DFT results

Within r2SCAN, tetragonal TlCu7S4 (P4/n) is found to have an E_hull of 26 meV per atom, a cohesive energy (E_coh) of 3.66 eV atom⁻¹, a mass density of 6.54 g/cc and a formation enthalpy with spin-orbit coupling of -0.221 eV atom⁻¹.
Within r2SCAN+rVV10, rhombohedral tin disulfide (R-3m) (remark: without LO-TO splitting) is found to have a top zone-centre optical mode of 361 1/cm. Experimentally, SnS2 (P-3m1) has a highest zone-centre phonon of 339 cm⁻¹ (single crystal, room-temperature far-infrared reflectivity).
fluorite-type strontium chloride was studied in LDA, where its heat of formation equals -2.76 eV atom⁻¹. Experiment gives it a formation enthalpy of -2.864 eV/atom (cubic, 298 K).
trigonal TaNbCSe2 (P3m1) was studied in r2SCAN+rVV10, where its shortest Ta–C bond length equals 2.22 Å, its shortest Nb–C bond length equals 2.26 Å, its shortest Ta–Se bond length equals 2.61 Å and its shortest Nb–Se bond length equals 2.62 Å.
tetragonal magnesium hexafluorozirconate (P4/mmm) (P4/mmm ordering, 33% unlike pairs) was studied in HSE06, where its calculated band-gap energy equals 1.81 eV.
Within r2SCAN, tetragonal MgIrTaO6 (P4_2nm) is found to have an elastic shear modulus of 96.4 GPa, an elastic modulus (E) of 249 GPa, a Poisson coefficient of 0.29, a mass density of 8.22 g/cc, a hydrostatic bulk modulus of 200 GPa and a universal anisotropic index of 1.4.
Within RPBE, the (0001) face of rhombohedral SrCu2Ga (R-3m) (remark: relaxed again to a volume 9% larger than its try's) is found to have a RPBE adsorption energy of N of -0.37 eV.
Within r2SCAN shifted to the HSE06 gap + spin-orbit coupling, orthorhombic Li5NpN4 (Immm) is found to have a zero-frequency electronic refractive index of 2.64, an electronic dielectric constant of 6.96, a 589 nm refractive index of 3.33, a long-wavelength birefringence of 0.593, a Δn(589 nm) of 1.165 and a direct absorption onset at α = 1 μm⁻¹ of 1.80 eV.
Y5Sc4 (I4/mmm) was studied in r2SCAN, where its magnetization M equals 0.22 μ_B/atom.
Pu3SnH (Pm-3m) was studied in r2SCAN, where its DOS at EF with SOC equals 1.05 per eV per atom.
A random alloy of Ag0.75Cu1.25ZnSiS4 (Pc) was studied in r2SCAN, where its mean atomic volume equals 19.0 Å3/atom.
Within r2SCAN, orthorhombic Ca6Ag5Bi (Immm) is found to have a shortest Ca–Ag bond length of 3.13 Å and a shortest Ca–Bi bond length of 3.25 Å.
Within r2SCAN, LaCu4Au8 (I4/mmm) is found to have an ωp of 4.66 eV, a square root of the mean-square Fermi velocity of 7.24 ×10⁵ m/s, a ρλ of 17.2 ×10⁻¹⁶ Ω m², a ħω_p,min of 3.96 eV, a largest principal plasma frequency of 4.98 eV and a resistivity–mean free path product along the best axis of 15.6 ×10⁻¹⁶ Ω m².
Within PBEsol, tetragonal ordered Sc0.75Al0.25N (I4/mmm) is found to have a softest optical mode frequency at q = 0 (negative if unstable) of 91.78 1/cm.
Within r2SCAN, orthorhombic LaAuAs2 (Pnma) is found to have a heat of formation of -0.93 eV atom⁻¹.
Within r2SCAN, rhombohedral CsAsP2O8 (R-3) is found to have a non-SOC r2SCAN band gap of 4.24 eV.
Within r2SCAN, orthorhombic YCo2RhB2 (Cmmm) is found to have a stiffness matrix element C11 of 372 GPa, a stiffness matrix element C12 of 99.1 GPa, a stiffness matrix element C13 of 161 GPa, a stiffness matrix element C22 of 416 GPa, a stiffness matrix element C23 of 131 GPa and a stiffness matrix element C33 of 323 GPa.
monoclinic Pt4InB (C2/c) was studied in r2SCAN, where its electron occupation of the 5d subshell per platinum atom equals 9.0, its EF-referenced center of mass of the occupied Pt 5d partial DOS equals -3.42 eV, its electron occupation of the 5s subshell per indium atom equals 1.1, its EF-referenced center of mass of the occupied In 5s partial DOS equals -6.85 eV, its electron occupation of the 5p subshell per indium atom equals 2.1 and its EF-referenced center of mass of the occupied In 5p partial DOS equals -4.37 eV.
FeGaV2O8 (C2/m) was studied in r2SCAN+U, where its mass density equals 4.20 g/cc and its energy above the lowest-energy combination of other phases equals 8 meV per atom.
orthorhombic CuAu8Sn2 (Immm) was studied in r2SCAN, where its density of states at the Fermi energy equals 0.30 per eV per atom.
tetragonal Ba9Zn4N (I4/m) was studied in r2SCAN (remark: metallic, and in good metals electrons carry most of the heat), where its K/G equals 2.28, its longitudinal wave velocity equals 2.42 km/s, its speed of sound (transverse waves) equals 1.27 km/s, its average sound speed v_avg equals 1.42 km/s, its Debye temperature TD equals 125 K and its minimum lattice thermal conductivity equals 0.24 W/(m·K).
monoclinic LiAs3O8 (C2/m) (ε_biax = +3% in the (001) plane, all other strains zero) was studied in G0W0+BSE, where its electron–hole binding energy of the lowest direct excitonic state equals 0.622 eV, its photon energy of the first optically allowed exciton resonance equals 3.497 eV and its refractive index at λ = 589 nm from the Bethe–Salpeter equation equals 1.848.
Within r2SCAN, hexagonal MoNiAs (P-62m) (remark: metallic, and in good metals electrons carry most of the heat) is found to have an electronic heat conductivity λe at room temperature by the Wiedemann–Franz–Lorenz law of 6.8 W/(m·K), a K/G of 2.73, a longitudinal wave velocity of 5.92 km/s, a speed of sound (transverse waves) of 2.94 km/s, an average sound speed v_avg of 3.29 km/s, a Debye temperature TD of 413 K and a minimum lattice thermal conductivity of 1.2 W/(m·K).
monoclinic Pd8InSb2 (C2/m) was studied in r2SCAN (remark: metallic, and in good metals electrons carry most of the heat), where its K/G equals 4.16, its longitudinal wave velocity equals 4.12 km/s, its speed of sound (transverse waves) equals 1.76 km/s, its average sound speed v_avg equals 1.98 km/s, its Debye temperature TD equals 231 K and its minimum lattice thermal conductivity equals 0.65 W/(m·K).